Electron affinity
- Tl: 31 kJ/mol
- He: no stable anion